First-principles data

hexagonal Fe2P | optB88-vdW | bulk modulus: 212 GPa [experimental value: bulk modulus 165 GPa (powder)]
PtFe4 (space group I4/m, No. 87) | r²SCAN | bulk modulus: 197 GPa
SnInCuS4 thiospinel (space group Imma, No. 74) | r²SCAN+rVV10 | bulk modulus: 82 GPa
Y2NiIr2 (space group Immm) | r²SCAN | bulk modulus: 145 GPa